Calculated properties

At the DFT-PBEsol level, intermetallic GdPt in Pnma shows a ΔHf of -1.19 eV atom⁻¹. When it is measured, the formation enthalpy is -218.6 kJ/mol (powder, direct synthesis calorimetry).

According to DFT-r2SCAN, intermetallic LaCuGa2Al in I-4m2 has a Vzz at the Al nucleus of -1.59 ×10²¹ V/m², an asymmetry parameter η of the Al EFG tensor of 0.00, a magnitude of the Al quadrupole coupling constant of 5.63 MHz and a highest-frequency Al NQR line of 1.69 MHz.

At the DFT-r2SCAN level, Gd3VO7 (gadolinium vanadium oxide) in C2221 shows a Vzz at the V nucleus of 4.44 ×10²¹ V/m², an asymmetry parameter η of the V EFG tensor of 0.30, a magnitude of the V quadrupole coupling constant of 5.58 MHz and a highest-frequency V NQR line of 1.18 MHz.

At the DFT-HSE06 level, C7HClKNO4 in P21/c shows a calculated Eg of 2.47 eV.